{"formula": "orthorhombic Co2F7", "sg": "C2221", "xc": "r2SCAN+U", "maximum local magnetic moment [μB]": 3.23, "net magnetization [T]": 0.00, "energy gain of the FM state over the most stable alternative spin configuration [meV per magnetic atom]": -102}
{"formula": "orthorhombic CuLuS2", "sg": "Pnma", "xc": "DFT-HSE06", "mean atomic volume [Å3/atom]": 20.1, "expt.": "volume = 20.06 Å³/atom (diffraction)"}
{"formula": "PuB12", "sg": "Fm-3m", "xc": "DFT-r2SCAN", "E_f [eV/atom]": -0.28}
{"formula": "AlB2-type ScB2", "case": "at 6 GPa", "xc": "DFT-PBEsol", "lowest optical phonon frequency at Γ (imaginary shown as negative) [cm-1]": 443.7, "phonon-limited basal-plane resistivity at 300 K [μΩ-cm]": 6.779, "ρph(300 K) along c [μΩ-cm]": 8.013, "λe-ph": 0.295, "electronic MFP λe (T = 300 K) [nm]": 14.93, "expt.": "ScB2 (P6/mmm) at ambient pressure: resistivity = 55 μΩ cm, resistivity = 15 μΩ cm (295 K)"}
{"formula": "monoclinic BiKO2", "sg": "C2/c", "xc": "DFT-r2SCAN", "smallest direct gap of the r2SCAN band structure underlying the model [eV]": 2.04}
{"formula": "ZnSiN2", "sg": "P3m1", "case": "-1% biaxial strain in the (0001) plane", "xc": "DFT-PBEsol", "lattice strain perpendicular to the (0001) planes [%]": 0.462}
{"formula": "hexagonal InY2", "sg": "P63/mmc", "xc": "DFT-PBE", "density ρ [g cm⁻³]": 5.68, "ΔE vs. competing phases [meV atom⁻¹]": -3, "cohesive energy per atom [eV/atom]": 3.96, "density of states at the Fermi energy [per eV per atom]": 1.32}
{"formula": "orthorhombic InFeSr2O5", "sg": "Ima2", "xc": "DFT-r2SCAN", "largest altermagnetic band splitting [eV]": 0.01, "avg. altermagnetic splitting ΔE_avg [eV]": 0.002, "altermagnetic (AM) stabilisation energy ΔE = min(E_non-AM) − min(EAM) [meV per magnetic atom]": 5.4}
{"formula": "cubic Mo3Ag", "sg": "Pm-3m", "xc": "DFT-PBEsol", "remark": "without LO-TO splitting", "highest optical phonon frequency at Γ [cm-1]": 236}
{"formula": "tetragonal Sn3Pd2NiMg3", "sg": "I-4m2", "xc": "DFT-r2SCAN", "solar absorptivity of a planar surface [%]": 26, "−ε1/ε2 at 633 nm": 1.64, "optical reflectance for 633 nm light [%]": 74, "light transmittance τv of a layer of thickness 10 nm under daylight illumination [%]": 53, "difference in reflectivity between polarization directions at a wavelength of 633 nm [points]": 1, "average interband ε2 from 800 to 2500 nm": 21.8}
{"formula": "rhombohedral AlBP2", "sg": "R3m", "xc": "DFT-PBEsol", "polycrystalline shear wave velocity [km/s]": 5.239, "θD from the mean sound velocity [K]": 687.9}
{"formula": "orthorhombic Ti4La3O12", "sg": "Amm2", "xc": "DFT-r2SCAN", "E_f [eV/atom]": -3.56}
{"formula": "orthorhombic TiNa2O3", "sg": "Cmc21", "xc": "DFT-r2SCAN", "calculated band-gap energy [eV]": 4.63}
{"formula": "hexagonal SnAuCd", "sg": "P63/mmc", "xc": "MACE-MPA-0 (machine-learned potential)", "lowest optical phonon frequency at Γ (imaginary shown as negative) [cm-1]": 17.89}
{"formula": "tetragonal HgNa2O2", "sg": "I4/mmm", "xc": "DFT-r2SCAN", "density ρ [g cm⁻³]": 6.10}
{"formula": "orthorhombic Fe2Cs2O3Se", "sg": "Pma2", "xc": "DFT-r2SCAN", "maximum local magnetic moment [μB]": 3.39, "net magnetization [T]": 0.00, "energy gain of the FM state over the most stable alternative spin configuration [meV per magnetic atom]": -528}